crystal & space group & system & method & atomic volume [Å³/atom] & observed \\
\hline
SnIn$_3$Pd & C222$_1$ & spin-restricted & r2SCAN+rVV10 & 24.1 & - \\
TiU$_3$Ge$_5$ & P6$_3$/mcm & - & r2SCAN & 20.3 & - \\
SnAuAg & R-3m & - & r2SCAN & 21.7 & - \\
Pb$_2$OSe & Pmmn & - & r2SCAN & 26.4 & - \\
Au$_7$Cu$_5$Mg & Imm2 & - & r2SCAN & 15.8 & - \\
Au$_3$Mg$_4$Sb & I4/mmm & - & r2SCAN & 19.0 & - \\
ordered Mg$_{0.5}$Zn$_{0.5}$O & P-6m2 & uniaxial strain ∥ [1-100]: +1.6% & r2SCAN & 11.2 & - \\
ThPd$_2$Cs$_2$Te$_4$ & C2/m & - & r2SCAN+rVV10 & 34.0 & - \\
Rh$_2$SrGe$_4$ & P2$_1$/c & - & r2SCAN & 18.7 & - \\
PdNiLaSi$_2$ & I-4m2 & - & r2SCAN & 17.3 & - \\
Tl$_3$SbS$_4$ & P-1 & - & r2SCAN+rVV10 & 27.5 & Tl3SbS4 (P1): volume = 27.74 Å³/atom (diffraction) \\
SnAu$_2$SrSe$_4$ & I222 & - & r2SCAN+rVV10 & 27.7 & - \\